Crystal & Symmetry & Theory & Result & experimental value \\
\hline
LaPt2B & P6222 & r²SCAN & unscreened plasma energy ħω_pl 2.7 eV; ⟨v_F²⟩^(1/2) 0.44 ×10⁶ m/s; N_↑(EF) + N_↓(EF) 0.26 per eV per atom; λep 0.31; electron-phonon coupling parameter for transport 0.32; phonon energy at 50% of the integrated transport EPC strength λtr 9.8 meV & - \\
cubic perovskite strontium chromite & Pm-3m, no. 221 & GGA-PBEsol & plasma energy of the carriers of each spin 2.0 eV; density of states at the Fermi level per spin 0.22 per eV per atom; electron–phonon coupling constant λ for each spin channel 0.23; transport electron-phonon coupling constant for each spin channel 0.28 & - \\
intermetallic Ca2NiPdZn & Imm2, no. 44 & r²SCAN & unscreened plasma energy ħω_pl 4.9 eV; ⟨v_F²⟩^(1/2) 0.63 ×10⁶ m/s; Allen–Dynes logarithmically averaged phonon energy 13 meV; λ-weighted rms phonon frequency √⟨ω²⟩ 16 meV; Eliashberg function moment 2∫ω α²F(ω) dω 58 meV²; phonon energy at 50% of the integrated e-ph coupling strength λ 14 meV & - \\
intermetallic Sc2Rh4InGa & P4/mmm, no. 123 & r²SCAN & unscreened plasma energy ħω_pl 3.0 eV; ⟨v_F²⟩^(1/2) 0.61 ×10⁶ m/s; Allen–Dynes logarithmically averaged phonon energy 17 meV; λ-weighted rms phonon frequency √⟨ω²⟩ 20 meV; Eliashberg function moment 2∫ω α²F(ω) dω 30 meV²; phonon energy at 50% of the integrated e-ph coupling strength λ 18 meV & - \\
intermetallic DyZn12 & I4/mmm, no. 139 & r²SCAN & unscreened plasma energy ħω_pl 5.9 eV; ⟨v_F²⟩^(1/2) 1.08 ×10⁶ m/s; Allen–Dynes logarithmically averaged phonon energy 13 meV; λ-weighted rms phonon frequency √⟨ω²⟩ 15 meV; Eliashberg function moment 2∫ω α²F(ω) dω 65 meV²; phonon energy at 50% of the integrated e-ph coupling strength λ 12 meV & - \\
W2CoB2 (tungsten cobalt boride) & Immm, no. 71 & r²SCAN & unscreened plasma energy ħω_pl 4.5 eV; ⟨v_F²⟩^(1/2) 0.39 ×10⁶ m/s; N_↑(EF) + N_↓(EF) 0.50 per eV per atom; λep 0.34; electron-phonon coupling parameter for transport 0.38; phonon energy at 50% of the integrated transport EPC strength λtr 23 meV & - \\
α-tungsten monoboride & I4_1/amd, no. 141 & PBEsol + spin-orbit coupling & a-axis plasma energy 6.0 eV; plasma frequency ωp along c 4.6 eV & - \\
Pr2InGe2 (praseodymium indium germanide) & P4/mbm, no. 127 & r²SCAN & unscreened plasma energy ħω_pl 3.4 eV; ⟨v_F²⟩^(1/2) 0.53 ×10⁶ m/s; Allen–Dynes logarithmically averaged phonon energy 11 meV; λ-weighted rms phonon frequency √⟨ω²⟩ 14 meV; Eliashberg function moment 2∫ω α²F(ω) dω 93 meV²; phonon energy at 50% of the integrated e-ph coupling strength λ 11 meV & - \\
CaCu2Si2 (calcium copper silicide) & I4/mmm, no. 139 & r²SCAN & unscreened plasma energy ħω_pl 6.0 eV; ⟨v_F²⟩^(1/2) 0.87 ×10⁶ m/s; Allen–Dynes logarithmically averaged phonon energy 22 meV; λ-weighted rms phonon frequency √⟨ω²⟩ 29 meV; Eliashberg function moment 2∫ω α²F(ω) dω 230 meV²; phonon energy at 50% of the integrated e-ph coupling strength λ 23 meV & - \\
CuAu-type InMg & - & r²SCAN & unscreened plasma energy ħω_pl 9.6 eV; ⟨v_F²⟩^(1/2) 1.49 ×10⁶ m/s; N_↑(EF) + N_↓(EF) 0.36 per eV per atom; λep 0.49; electron-phonon coupling parameter for transport 0.43; phonon energy at 50% of the integrated transport EPC strength λtr 9.7 meV & - \\
CuAl & C2/m & r²SCAN & unscreened plasma energy ħω_pl 6.5 eV; ⟨v_F²⟩^(1/2) 0.96 ×10⁶ m/s; Allen–Dynes logarithmically averaged phonon energy 19 meV; λ-weighted rms phonon frequency √⟨ω²⟩ 26 meV; Eliashberg function moment 2∫ω α²F(ω) dω 160 meV²; phonon energy at 50% of the integrated e-ph coupling strength λ 18 meV & - \\
breithauptite (NiSb) & P63/mmc & PBEsol + spin-orbit coupling & unscreened plasma energy ħω_pl 6.2 eV; ⟨v_F²⟩^(1/2) 0.72 ×10⁶ m/s; N_↑(EF) + N_↓(EF) 0.48 per eV per atom; λep 0.28; electron-phonon coupling parameter for transport 0.31; phonon energy at 50% of the integrated transport EPC strength λtr 15 meV & - \\
LaCuSb2 & P4/nmm & PBEsol + spin-orbit coupling & unscreened plasma energy ħω_pl 4.5 eV; ⟨v_F²⟩^(1/2) 0.77 ×10⁶ m/s; N_↑(EF) + N_↓(EF) 0.31 per eV per atom; λep 0.37; electron-phonon coupling parameter for transport 0.47; phonon energy at 50% of the integrated transport EPC strength λtr 12 meV & - \\
NiAs-type platinum monobismuthide & - & r²SCAN & unscreened plasma energy ħω_pl 7.2 eV; ⟨v_F²⟩^(1/2) 1.02 ×10⁶ m/s; N_↑(EF) + N_↓(EF) 0.44 per eV per atom; λep 0.52; electron-phonon coupling parameter for transport 0.51; phonon energy at 50% of the integrated transport EPC strength λtr 7.8 meV & electron–phonon coupling constant 0.5264 (single crystal, by McMillan's formula, McMillan relation from measured Tc and calorimetric Debye temperature) \\
CaGa2 & P63/mmc & r²SCAN & unscreened plasma energy ħω_pl 1.9 eV; ⟨v_F²⟩^(1/2) 0.59 ×10⁶ m/s; Allen–Dynes logarithmically averaged phonon energy 16 meV; λ-weighted rms phonon frequency √⟨ω²⟩ 19 meV; Eliashberg function moment 2∫ω α²F(ω) dω 34 meV²; phonon energy at 50% of the integrated e-ph coupling strength λ 17 meV & - \\
Y3SiTe2 & Immm, no. 71 & r²SCAN & unscreened plasma energy ħω_pl 3.6 eV; ⟨v_F²⟩^(1/2) 0.64 ×10⁶ m/s; N_↑(EF) + N_↓(EF) 0.34 per eV per atom; λep 0.24; electron-phonon coupling parameter for transport 0.29; phonon energy at 50% of the integrated transport EPC strength λtr 14 meV & - \\